{"compound": "scandium digermanide", "space_group": "Cmcm, orthorhombic", "system": "uniaxially strained by +1.2% along [001]", "method": "DFT (LDA)", "lowest optical phonon at the zone centre (negative if imaginary) [cm⁻¹]": 89.74}
{"compound": "ZnNiSi2O6", "space_group": "C2/c", "method": "r2SCAN+U", "remark": "without LO-TO splitting", "top optical phonon [cm-1]": 1066}
{"compound": "ZnCaSrSbAs", "space_group": "Cmc21, orthorhombic", "method": "r2SCAN+rVV10 and r2SCAN", "elastic constant (C44) [GPa]": 27.2, "elastic constant (C55) [GPa]": 32.3, "elastic constant (C66) [GPa]": 41.7}
{"compound": "Cu2Pb5Cl12", "space_group": "C2/m, monoclinic", "method": "r2SCAN+rVV10", "theoretical least direct gap with spin-orbit coupling [eV]": 1.08}
{"compound": "kyawthuite (bismuth antimonate)", "space_group": "C2/c, monoclinic", "method": "SCAN", "lattice constant a [Å]": 12.023, "lattice constant b [Å]": 4.907, "lattice constant c [Å]": 5.494, "cell angle β [degrees]": 105.27, "measured": "b = 4.889 Å (powder XRD, on the paper's own axes)"}
{"compound": "Ga2Zn2Ca2Sr", "space_group": "R-3m, rhombohedral", "method": "DFT-r2SCAN", "volume [Å³/atom]": 25.6}
{"compound": "(111) HZO surface", "space_group": "P4/nbm, tetragonal", "system": "outermost layer O, subsurface 2 O, from the bulk band edges", "method": "DFT-HSE06", "surface electron affinity [eV]": 2.75}
{"compound": "glassy Ga2O3-GeO2-SiO2 (molar ratio 35.1:37.8:27)", "method": "DFT-r2SCAN", "remark": "a learned potential made the glass", "static dielectric constant": 8.38}